Simulation summary

compound & space group & case & method & mean atomic volume [Å3/atom] & experiment \\
\hline
MnO4V & Cmcm, no. 63 & - & r²SCAN+U+rVV10 & 12 & - \\
CeRu2Si2 & I4/mmm & - & LDA+U & 16 & volume 17.15 Å³/atom (diffraction) \\
MnO4RbV & P6_3, no. 173 & - & r²SCAN+U & 18 & - \\
O3SnSr & Imma, no. 74 & - & rigid-ion Morse (force field) & 13 & O3SnSr (Pnma): volume 13.07 Å³/atom (diffraction) \\
GeSe3S & P1 & no spin & r²SCAN+rVV10 & 26 & - \\
BaCl6RbSb & P312, no. 149 & - & HSE06 & 38 & - \\
CSe2 & P4_2/mnm, no. 136 & - & r²SCAN+D4 & 31 & - \\
In2Mo3O12 & C2/c, no. 15 & - & r2SCAN & 13 & - \\
MnO7P2Zn & P-1, no. 2 & - & r²SCAN+U & 11 & - \\
ordered Fe3Ga0.5In0.5 & P4/mmm, no. 123 & - & PBEsol & 12 & - \\
Ca2Rh5B2Sb & P4/mbm & - & r2SCAN & 15 & - \\
Zn3Sb2(NH3)12S8·2NH3 & P-1 & - & r²SCAN+rVV10 & 11 & - \\
Nb5Ag & Cmmm & -1.6% uniaxial strain along [001] & r2SCAN & 18 & - \\
Ti0.75Hf0.25 & P6_3/mmc, no. 194 & randomly substituted solid solution & r2SCAN & 19 & - \\
TaN & P-62m & +1.6% biaxial strain in the (0001) plane & HISS+SOC & 11 & unstrained TaN (P-62m): volume 11.34 Å³/atom (diffraction) \\
C2NaO6Rb2 & R-3m, no. 166 & - & r2SCAN & 15 & - \\